Compound  Space group  System  Theory  Remark  Result  lab value
ScOsIr2  P4/mmm  -  r2SCAN meta-GGA  -  shear modulus 117 GPa; Young's modulus 306 GPa  -
half-Heusler NbRuSb  F-43m  -  optB86b-vdW  -  formation energy -0.37 eV per atom  -
ilmenite-type MnSnO3  -  at 12 GPa  DFT (PBEsol)  -  largest spin moment on one atom 4.264 μB  -
hexagonal WHfC2  P-6m2, #187  -  PET-MAD-S 1.6 (machine-learned potential)  -  volume 13.2 Å³ per atom  -
monoclinic BrCl3O  P21, #4  -  rev-vdW-DF2  -  magnetic moment 0.00 μB per atom  -
monoclinic P2Te3  Cm, #8  -  r2SCAN+D4  -  calculated excess of a free layer's least direct gap over its band gap 0.16 eV; depth of a free layer's highest filled level below the vacuum's 5.47 eV; step in the vacuum level across a free layer 0.10 eV; calculated excess of a free layer's band gap over the crystal's 1.45 eV; net moment of a free layer 0 μB per nm²  -
hexagonal ScSe  P63/mmc, #194  -  r2SCAN+rVV10  -  largest atomic moment 0.32 μB; magnetisation 0.00 T; size of the spin polarisation at Fermi level 0.0 %; lead of parallel spins over the best other order -15.2 meV per magnetic atom  -
monoclinic Lu2Si2O7  C2/m, #12  -  DFT (PBEsol)  without LO-TO splitting  highest zone-center phonon 1088 cm⁻¹  -
beta-cristobalite SiO2  I-42d  -1% uniaxial strain along [001]  DFT (PBEsol)  -  lowest optical phonon at the zone centre (negative if imaginary) 125.9 cm⁻¹  -
cubic CoNi21InSi6  F-43m, #216  -  DFT (PBE)  -  largest spin moment on one atom 2.040 μB  -
LaBiAl2O6  R3  -  HSE06 hybrid DFT  -  volume 10.9 Å³ per atom  -
monoclinic K7LiSc8Cl16F16  C2, #5  -  r2SCAN meta-GGA  -  formation energy -3.19 eV per atom  -
monoclinic ZnNbVO6  Cm, #8  -  r2SCAN meta-GGA  -  formation energy -2.45 eV per atom  -
rhombohedral MgPbSe2  R-3m, #166  -  PET-MAD-S 1.6 (machine-learned potential)  -  volume 24.9 Å³ per atom  -
zinc-blende GaAs  F-43m, #216  +2% biaxial strain in the (110) plane, other dimensions held  PBE+D4  -  energy relative to the unstrained cell 9.766 meV/atom; mean in-plane stress, positive in tension 3.067 GPa  -
hexagonal BaBeSi  P63/mmc, #194  compare: mixture  LDA against the same mixture  -  energy in LDA above the mixture of its competing phases 152 meV per atom  -
rhombohedral K2BaSrO6  R-3c, #167  -  the learned potential PET-MAD, at its own relaxed structure and not DFT's  -  volume by a learned potential 19.61 Å³ per atom; formation energy by a learned potential -1.684 eV per atom; energy above rivals by a learned potential 133 meV per atom  -
BaPb2P2  P-3m1  -  r2SCAN+rVV10  -  static dielectric constant 16.8  -
orthorhombic Os3IrB4  Pmm2, #25  -  r2SCAN meta-GGA  -  magnetic moment 0.00 μB per atom  -
hexagonal SrZn2  P6/mmm, #191  -  r2SCAN, for the best-conducting or the mean polarisation  -  energy of the lowest plasmon for the best-conducting or the mean polarisation 10.35 eV  -
pyrochlore FeF3  -  -  PBE+U  -  density 2.60 g/cm³  FeF3 (hexagonal): density = 3.52 g/cm³
monoclinic Mn2O3(OH)  P21, #4  -  r2SCAN+U  -  magnetic moment 1.00 μB per atom  -
tetragonal CdBr2F8  P4/mcc, #124  -  r2SCAN+rVV10  -  density 3.99 g/cm³; energy above competing phases 21 meV/atom; cohesive energy 2.40 eV/atom  -
CuInSnTe4  I-4  -  r2SCAN+rVV10  -  density 5.87 g/cm³; energy above competing phases 12 meV/atom; cohesive energy 3.16 eV/atom  -
trigonal GaGe3HTe4  P3m1, #156  -  r2SCAN+D4  -  magnetic moment 0.00 μB per atom  -
CdGa3Sb4  P-43m  -  r2SCAN meta-GGA  -  density 5.59 g/cm³; cohesive energy 2.61 eV/atom; states at Fermi level 0.454 per eV per atom  -
tetragonal TaVRu2  P4/mmm, #123  -  DFT (PBE)  -  formation energy -0.24 eV per atom  -
cubic LaAuSn  F-43m, #216  -  r2SCAN+rVV10  -  shear modulus 32 GPa; Young's modulus 84 GPa  -
2H delafossite AgAlO2  -  at 8 GPa  HSE06@PBE  -  calculated band gap 3.00 eV  AgAlO2 (Pna21): optical gap = 2.8 eV (give or take 0.1, at an unstated temperature, by diffuse reflectance, on a powder)
cubic SnSi2N4  Fd-3m, #227  -  r2SCAN meta-GGA  -  formation energy -0.64 eV per atom  -
monoclinic LiC2O2  C2/m, #12  -  r2SCAN meta-GGA  -  static dielectric constant 5.1  -
B2 ScIr  Pm-3m  -  r2SCAN, from the Fermi surface  -  mean plasma frequency 3.65 eV  -